Ag3ScIn2Te6 in C2; DFT (r2SCAN) (remark: without LO-TO splitting); highest zone-center phonon: 233 cm⁻¹
InGaSbP in P4/nmm, on the lattice of InGaSbAs; DFT (r2SCAN) (remark: without LO-TO splitting); highest zone-center phonon: 278 cm⁻¹
InGaAlP3 in No. 9; MACE-MPA-0 (machine-learned potential) (remark: without LO-TO splitting); highest zone-center phonon: 408 cm⁻¹
silver indium telluride in No. 160; DFT (r2SCAN) (remark: without LO-TO splitting); highest zone-center phonon: 186 cm⁻¹; vs observed: AgInTe2 (I-42d): highest zone-centre phonon = 168 cm⁻¹ (far-infrared reflectivity)
PbBrF in P4/nmm; DFT (r2SCAN) (remark: without LO-TO splitting); highest zone-center phonon: 272 cm⁻¹
carbon ditelluride in No. 60; rVV10 (remark: without LO-TO splitting); highest zone-center phonon: 1060 cm⁻¹
Lu2Pt3PdGa2 in No. 156; MACE-MPA-0 (machine-learned potential) (remark: without LO-TO splitting); highest zone-center phonon: 190 cm⁻¹
YCuF6 in No. 148; DFT (r2SCAN) (remark: without LO-TO splitting); highest zone-center phonon: 581 cm⁻¹
Ba4N2HI in No. 166, +0.75% uniaxial strain along [0001]; DFT (PBEsol) (remark: without LO-TO splitting); highest zone-center phonon: 697 cm⁻¹
In2Al2P3Sb in R3m; hybrid DFT (HSE06) (remark: without LO-TO splitting); highest zone-center phonon: 441 cm⁻¹
Ag2HgSiSTe3 in No. 8; rev-vdW-DF2 (remark: without LO-TO splitting); highest zone-center phonon: 491 cm⁻¹
ordered Sn0.5Si0.5O2 in No. 65; DFT (PBEsol) (remark: without LO-TO splitting); highest zone-center phonon: 826 cm⁻¹
AuGaTe2 in No. 1, +1% biaxial strain in the (001) plane; r2SCAN+D3(BJ) (remark: without LO-TO splitting); highest zone-center phonon: 240 cm⁻¹
AgInSnTe4 in No. 82; r2SCAN+rVV10 (remark: without LO-TO splitting); highest zone-center phonon: 191 cm⁻¹
Tl3V5O14 in No. 157; DFT (r2SCAN) (remark: without LO-TO splitting); highest zone-center phonon: 1008 cm⁻¹
ScRh3 in No. 194; DFT (PBEsol) (remark: without LO-TO splitting); highest zone-center phonon: 247 cm⁻¹